Crystal	Symmetry	Case	experimental value	Theory	Result
Ba2MgSbAs	Cmc2_1, no. 36	-	-	r²SCAN+rVV10	mean force-constant self-term for Ba 62 N/m; mean force-constant self-term for Mg 66 N/m; mean force-constant self-term for Sb 81 N/m; mean force-constant self-term for As 70 N/m
Sr3Zn8	Immm, no. 71	-	-	r²SCAN	DOS(EF) 0.61 per eV per atom
Ti3Pt4	R-3, no. 148	-	-	r²SCAN	calculated E_gap with SO coupling 0.00 eV
UCoAs2	P4/nmm, no. 129	-	volume 17.95 Å³/atom (diffraction)	r²SCAN	mean atomic volume 18.1 A^3/atom
Zr2TiO6	P42/mnm	holes	-	r²SCAN with spin–orbit coupling	peak τ-scaled power factor σS²/τ at 300 K 5.9 ×10¹⁰ W/(m K² s); peak τ-scaled power factor σS²/τ at 600 K 15 ×10¹⁰ W/(m K² s); peak τ-scaled power factor σS²/τ at 900 K 26 ×10¹⁰ W/(m K² s)
Zr2VAl3	R-3m, no. 166	-	-	r²SCAN	formation energy per atom -0.53 eV/atom
C6H22Cl7N4Rh	C2/c, no. 15	-	-	r²SCAN+rVV10	formation energy relative to the convex hull 85 meV per atom; E_coh per atom 3.78 eV/atom; density 1.98 g/cm³
Fe4Ni	Fmmm	-	-	r²SCAN with spin–orbit coupling	orbital moment μL of Ni for b-axis magnetisation 0.060 μB; Ni orbital moment for magnetization along the a axis 0.048 μB
Mg2PdIn	P4/mmm, no. 123	-	-	r²SCAN	plasma frequency 7.04 eV; rms band velocity at the Fermi level 12.2 ×10⁵ m/s; ρ0λ product 12.9 ×10⁻¹⁶ Ω m²; ħω_p,min 7.00 eV; ħω_p (max) 7.14 eV; figure of merit ρλ along the optimal transport axis 12.6 ×10⁻¹⁶ Ω m²
Li2PbO3	C2/c	-	-	derived from AFQMC on cohesion (with the RPA's size correction)	correlation energy contribution to cohesion 1.97 eV/atom
CaLa2Te3	P-3m1	+5.4% shear strain between [0001] and [1-100]	-	HSE03	lowest zone-centre optic mode frequency (negative when imaginary) 65.86 cm^-1
Ti2MnRh	Fm-3m, no. 225	(110) face, spin-unpolarized	-	r²SCAN	vacuum work function 4.48 eV